| formula | space group | system | functional | result | observed |
|---|---|---|---|---|---|
| B2AsN | P-4m2 | - | HSE06 hybrid DFT | stiffness matrix element C33 456.4 GPa; stiffness matrix element C44 186.2 GPa; Poisson's ratio ν_H in the Hill approximation 0.178; Vickers hardness predicted by an empirical model 27.91 GPa; longitudinal acoustic velocity (polycrystalline average) 9.790 km s⁻¹; isotropic aggregate V_S 6.128 km s⁻¹ | - |
| Sn₂SiGe₃ | P3m1 | - | HSE06 hybrid DFT | stiffness matrix element C33 138.3 GPa; stiffness matrix element C44 38.90 GPa; Poisson's ratio ν_H in the Hill approximation 0.221; Vickers hardness predicted by an empirical model 6.469 GPa; longitudinal acoustic velocity (polycrystalline average) 4.845 km s⁻¹; isotropic aggregate V_S 2.899 km s⁻¹ | - |
| BaSe2S | P-421m | - | DFT (PBEsol) | stiffness matrix element C33 56.64 GPa; stiffness matrix element C44 25.53 GPa; Poisson's ratio ν_H in the Hill approximation 0.257; longitudinal acoustic velocity (polycrystalline average) 3.519 km s⁻¹; isotropic aggregate V_S 2.013 km s⁻¹; Θ_D (elastic) 223.7 K | - |
| TiRu4Zn2Ge | P4/mmm | - | DFT (PBEsol) | stiffness matrix element C33 324.2 GPa; stiffness matrix element C44 124.6 GPa; Poisson's ratio ν_H in the Hill approximation 0.309; longitudinal acoustic velocity (polycrystalline average) 5.979 km s⁻¹; isotropic aggregate V_S 3.142 km s⁻¹; Θ_D (elastic) 440.3 K | - |
| ScCu5 | P6/mmm | - | DFT (PBEsol) | stiffness matrix element C33 242.8 GPa; stiffness matrix element C44 52.49 GPa; unscreened plasma energy averaged over polarisation directions 5.438 eV; basal-plane Drude plasma energy ħω_p 4.279 eV; Drude plasma energy ħω_p along the c axis 7.217 eV; direction-averaged resistivity scaling figure of merit (ρ_0λ) 9.675 10⁻¹⁶ Ω m² | - |
| CaZrPd₂ | P4/mmm | - | DFT (PBEsol) | stiffness matrix element C33 130.4 GPa; stiffness matrix element C44 28.16 GPa; unscreened plasma energy averaged over polarisation directions 4.567 eV; basal-plane Drude plasma energy ħω_p 4.896 eV; Drude plasma energy ħω_p along the c axis 3.826 eV; direction-averaged resistivity scaling figure of merit (ρ_0λ) 12.47 10⁻¹⁶ Ω m² | - |
| L12 ScAl3 | Pm-3m | - | revTPSS | stiffness matrix element C33 192 GPa; stiffness matrix element C44 79.1 GPa; stiffness matrix element C66 79.1 GPa | - |
| CdSb | Pbca | - | DFT (PBEsol) | stiffness matrix element C33 74.3 GPa; stiffness matrix element C44 13.0 GPa; stiffness matrix element C66 21.0 GPa | - |
| SrMg₂PAs | P3m1 | - | vdW-DF3-opt1 | stiffness matrix element C33 96.95 GPa; stiffness matrix element C44 45.65 GPa; Poisson's ratio ν_H in the Hill approximation 0.203; longitudinal acoustic velocity (polycrystalline average) 5.657 km s⁻¹; isotropic aggregate V_S 3.453 km s⁻¹; Θ_D (elastic) 395.4 K | - |
| Cr₂AlC MAX phase | - | - | AM05 | stiffness matrix element C33 388 GPa; stiffness matrix element C44 150 GPa; stiffness matrix element C66 155 GPa | - |
| Sc₄AuCu₂Zn | R3̄m | - | r2SCAN meta-GGA | stiffness matrix element C33 169.5 GPa; stiffness matrix element C44 39.74 GPa; Poisson's ratio ν_H in the Hill approximation 0.303; longitudinal acoustic velocity (polycrystalline average) 4.857 km s⁻¹; isotropic aggregate V_S 2.582 km s⁻¹; Θ_D (elastic) 327.8 K | - |
| CsGeBiBr₆ | P312 | - | HSE06 hybrid DFT | stiffness matrix element C33 10.46 GPa; stiffness matrix element C44 4.16 GPa; Poisson's ratio ν_H in the Hill approximation 0.348; longitudinal acoustic velocity (polycrystalline average) 1.998 km s⁻¹; isotropic aggregate V_S 0.964 km s⁻¹; Θ_D (elastic) 92.21 K | - |
| CaTlN | P4/nmm | - | r2SCAN meta-GGA | stiffness matrix element C33 111.8 GPa; stiffness matrix element C44 43.27 GPa; Poisson's ratio ν_H in the Hill approximation 0.248; longitudinal acoustic velocity (polycrystalline average) 3.965 km s⁻¹; isotropic aggregate V_S 2.294 km s⁻¹; Θ_D (elastic) 282.4 K | - |
| perovskite YTiO3 | Pnma | - | r2SCANh | stiffness matrix element C33 298 GPa; stiffness matrix element C44 74.0 GPa; stiffness matrix element C66 98.4 GPa | - |
| Ti3Cu2 | I4/mmm | - | DFT (PBEsol) | stiffness matrix element C33 175.3 GPa; stiffness matrix element C44 88.45 GPa; Poisson's ratio ν_H in the Hill approximation 0.316; longitudinal acoustic velocity (polycrystalline average) 5.840 km s⁻¹; isotropic aggregate V_S 3.030 km s⁻¹; Θ_D (elastic) 415.3 K | Cu0.4Ti0.6 (alloy, amorphous): Debye temperature = 306 K (calorimetric, melt-spun ribbon, from low-temperature T^3 term, pulse calorimetry) |
| Pt₅Al | P6̄2m | - | HSE06 hybrid DFT | stiffness matrix element C33 310.0 GPa; stiffness matrix element C44 47.32 GPa; Poisson's ratio ν_H in the Hill approximation 0.417; longitudinal acoustic velocity (polycrystalline average) 4.081 km s⁻¹; isotropic aggregate V_S 1.542 km s⁻¹; Θ_D (elastic) 211.6 K | - |
| KF | Fm-3m | - | DFT-LDA | stiffness matrix element C33 96.3 GPa; stiffness matrix element C44 13.6 GPa; stiffness matrix element C66 13.6 GPa | C44 = 12.5 GPa (cubic, single crystal, 298 K) |
| scheelite LiGdF₄ | - | - | r2SCAN0 | stiffness matrix element C33 169 GPa; stiffness matrix element C44 40.8 GPa; stiffness matrix element C66 27.1 GPa | - |
| TiPdIn | P-62m | - | DFT (PBEsol) | stiffness matrix element C33 148.9 GPa; stiffness matrix element C44 58.66 GPa; Poisson's ratio ν_H in the Hill approximation 0.332; longitudinal acoustic velocity (polycrystalline average) 4.840 km s⁻¹; isotropic aggregate V_S 2.427 km s⁻¹; Θ_D (elastic) 315.7 K | - |
| antifluorite Na₂S | Fm3̄m | - | SCAN | stiffness matrix element C33 60.8 GPa | - |
| Hf₃Sn₂ | P4/mbm | - | DFT (PBEsol) | stiffness matrix element C33 167.0 GPa; stiffness matrix element C44 88.31 GPa; Poisson's ratio ν_H in the Hill approximation 0.268; longitudinal acoustic velocity (polycrystalline average) 4.217 km s⁻¹; isotropic aggregate V_S 2.373 km s⁻¹; Θ_D (elastic) 282.6 K | - |
| monoclinic Cu2GeS3 | Cc | - | PBE0 | stiffness matrix element C33 137 GPa; stiffness matrix element C44 31.2 GPa; stiffness matrix element C66 39.2 GPa | - |
| chalcopyrite CuGaSe2 | I-42d | at 1 GPa | DFT (PBEsol) | stiffness matrix element C33 100.2 GPa; stiffness matrix element C44 42.16 GPa; Poisson's ratio ν_H in the Hill approximation 0.321; longitudinal acoustic velocity (polycrystalline average) 4.521 km s⁻¹; isotropic aggregate V_S 2.322 km s⁻¹; Θ_D (elastic) 279.6 K | CuGaSe2 (chalcopyrite, I-42d) at ambient pressure: Debye temperature = 280 K |
| Al₂CS | I4̄2d | - | PBEsol+D3 | stiffness matrix element C33 176.5 GPa; stiffness matrix element C44 96.25 GPa; Poisson's ratio ν_H in the Hill approximation 0.260; longitudinal acoustic velocity (polycrystalline average) 8.884 km s⁻¹; isotropic aggregate V_S 5.062 km s⁻¹; Θ_D (elastic) 676.5 K | - |
| Ta₂AlC MAX phase | P6₃/mmc | - | HSE06 hybrid DFT | stiffness matrix element C33 352.0 GPa; stiffness matrix element C44 165.5 GPa; Poisson's ratio ν_H in the Hill approximation 0.242; longitudinal acoustic velocity (polycrystalline average) 5.691 km s⁻¹; isotropic aggregate V_S 3.318 km s⁻¹; Θ_D (elastic) 452.2 K | Poisson's ratio = 0.2 (211 MAX phase), longitudinal speed of sound = 5350 m/s (211 MAX phase), transverse speed of sound = 3250 m/s (211 MAX phase), Debye temperature = 326 K (211 MAX phase, calorimetric) |
| Ca3Al2Si3O12 | Ia-3d | - | PBE0 | stiffness matrix element C33 319 GPa; stiffness matrix element C44 103 GPa; stiffness matrix element C66 103 GPa | C44 = 104.6 GPa (grossular, garnet, single crystal, 298 K, 99 mol% grossular) |
| CuMnO₂ | C2/m | - | HSEsol | stiffness matrix element C33 420 GPa; stiffness matrix element C44 28.0 GPa; stiffness matrix element C66 50.1 GPa | - |
| CaScPt₂Al | I4̄m2 | - | DFT (PBEsol) | stiffness matrix element C33 182.1 GPa; stiffness matrix element C44 21.92 GPa; unscreened plasma energy averaged over polarisation directions 4.034 eV; basal-plane Drude plasma energy ħω_p 4.024 eV; Drude plasma energy ħω_p along the c axis 4.052 eV; direction-averaged resistivity scaling figure of merit (ρ_0λ) 15.73 10⁻¹⁶ Ω m² | - |
| AgScSe2 | P42/m | - | HSE06 hybrid DFT | stiffness matrix element C33 47.24 GPa; stiffness matrix element C44 0.51 GPa; Poisson's ratio ν_H in the Hill approximation 0.308 | - |
| LiCd₂InTe₄ | I4̄2m | - | DFT (PBEsol) | stiffness matrix element C33 43.91 GPa; stiffness matrix element C44 16.69 GPa; Poisson's ratio ν_H in the Hill approximation 0.335; longitudinal acoustic velocity (polycrystalline average) 3.010 km s⁻¹; isotropic aggregate V_S 1.498 km s⁻¹; Θ_D (elastic) 155.5 K | - |
| CsRb2InCl6 | R3 | - | DFT (PBEsol) | stiffness matrix element C33 14.80 GPa; stiffness matrix element C44 7.22 GPa; Poisson's ratio ν_H in the Hill approximation 0.349; longitudinal acoustic velocity (polycrystalline average) 2.721 km s⁻¹; isotropic aggregate V_S 1.310 km s⁻¹; Θ_D (elastic) 133.4 K | - |
| cubic Y2O3 | Ia-3 | - | r2SCAN+D4 | stiffness matrix element C33 224 GPa; stiffness matrix element C44 75.2 GPa; stiffness matrix element C66 75.2 GPa | C44 = 74.6 GPa (single crystal, 295 K, Brillouin spectroscopy) |